Computed values

Within r²SCAN, AlSn2NbO6 (R3) is found to have a volume of 16.1 Å³ per atom. ZnIrRh$_{14}$ (Amm2) was studied in r²SCAN, where its volume equals 13.7 Å³ per atom. W$_{3}$Ce$_{2}$O$_{12}$ (C2/c) was studied in r²SCAN+U, where its volume equals 14.9 Å³ per atom. In experiments on W3Ce2O12 (C2/c), the volume is 14.71 Å³/atom (diffraction). Within r²SCAN, ZnNb$_{3}$ (Pm$\bar{3}$m) is found to have a volume of 17.0 Å³ per atom. Zr$_{3}$Cs$_{2}$Te$_{6}$ (C2/m) was studied in r²SCAN, where its volume equals 37.1 Å³ per atom. Sn$_{2}$Pt (I4/mcm) was studied in PBEsol, where its volume equals 20.7 Å³ per atom. In the lab, Sn2Pt (Fm-3m) shows a volume of 22.19 Å³/atom (diffraction). Within r²SCAN, Hf$_{3}$Mg$_{2}$N$_{2}$ (R$\bar{3}$m) is found to have a volume of 16.2 Å³ per atom. Within PBEsol, AlRbBrCl$_{5}$ (P1) is found to have a volume of 33.8 Å³ per atom. Zn2SSe (P3m1) was studied in BEEF-vdW, where its volume equals 22.3 Å³ per atom. Within PBEsol, ordered Li$_{2}$Sn$_{0.5}$Si$_{0.5}$S$_{3}$ (P1) (+1.5% uniaxial strain along [100]) is found to have a volume of 20.6 Å³ per atom. Within r²SCAN, EuZnSbF (P4/nmm) is found to have a volume of 21.3 Å³ per atom. Within r²SCAN, InIr$_{2}$La$_{6}$ (C2/m) is found to have a volume of 29.9 Å³ per atom. Within r²SCAN, Ru$_{3}$Ge$_{4}$ (C2/m) is found to have a volume of 16.3 Å³ per atom. Nd$_{7}$Li$_{8}$Ge$_{10}$ (Cmmm) was studied in r²SCAN, where its volume equals 20.4 Å³ per atom. Experimentally, it has a volume of 20.40 Å³/atom (200 K, diffraction). double perovskite TaScCa2O6 was studied in r²SCAN+U+rVV10, where its volume equals 12.1 Å³ per atom. Within r²SCAN, Zr$_{2}$CsN$_{3}$ (I4/mmm) is found to have a volume of 16.5 Å³ per atom.